First-principles data

At the r2SCAN+rVV10 level, NNbO3Sr2 (Cmcm) shows a calculated band gap of 0.95 eV.

According to PBE, Nd2Sb (I4/mmm) (remark: 4f levels left out) has a calculated band gap of 0.00 eV.

Measurements on CdP2 (phase not stated) find a band gap of 1.93 eV (approximate). According to r2SCAN+rVV10, CdP2 (cadmium diphosphide) (I4122) has a calculated band gap of 0.99 eV.

According to HSE06, CsFHgS (P-1) has a calculated band gap of 3.70 eV.

According to r²SCAN, GeSi2 (I-4m2) has a calculated band gap of 0.74 eV.

At the GLLB-SC level, LiAlTe2 (lithium aluminum telluride) (I-42d) (on the lattice of LiGaTe2) shows a calculated band gap of 3.93 eV.

At the DD-r2SCANH with spin-orbit coupling level, AgCsO (Cmcm) shows a calculated band gap of 3.45 eV.

According to HSE06, cubic double perovskite Ba2BiLuO6 has a calculated band gap of 3.50 eV.

According to r²SCAN, AsCdHSr (P3m1) has a calculated band gap of 1.52 eV.

According to HSE06, Ba2HfO6Re (P4/mmm) has a calculated band gap of 2.69 eV.

At the r²SCAN level, Au2O4Zn (Fddd) shows a calculated band gap of 1.19 eV.

At the HSE06 level, Hg2UO4 (R-3m) shows a calculated band gap of 2.60 eV.

As measured, CdLiP (F-43m) has a band gap of 1.3 eV (half-Heusler). At the r²SCAN level, Nowotny–Juza CdLiP shows a calculated band gap of 1.07 eV.

According to vdW-DF3-opt2, ThTe2I2 (C2/m) has a calculated band gap of 0.53 eV.

According to rev-vdW-DF2, AcIBr2 (P21/m) has a calculated band gap of 3.34 eV.

According to r2SCAN+rVV10, triplite manganese(II) phosphate fluoride has a calculated band gap of 2.87 eV.

According to HSE06, RbMoAsO6 (Ima2) has a calculated band gap of 3.55 eV.

According to r2SCAN+rVV10, AuBr6LuRb2 (I4/mmm) has a calculated band gap of 1.94 eV.

According to HSE06, H6K3O6Rh (R-3c) has a calculated band gap of 4.22 eV.

At the HSE06 level, Ge2I6KRb (P21) shows a calculated band gap of 3.06 eV.

According to r2SCAN+rVV10, Cu3LiS4Si (Pnma) has a calculated band gap of 1.96 eV.

Experimentally, PtSi (Pnma) has a band gap of 0 eV (B31, a metal, no gap). At the WC level, orthorhombic platinum silicide shows a calculated band gap of 0.00 eV.

In experiments on bulk As2Te3 (alpha, monoclinic, C2/m), the band gap is 0.46 eV. According to HSE06@PBE, a 2D sheet of alpha-arsenic tritelluride (1 layer) has a calculated band gap of 0.95 eV.

According to HSE06, K2PtC2 (P-3m1) has a calculated band gap of 1.54 eV.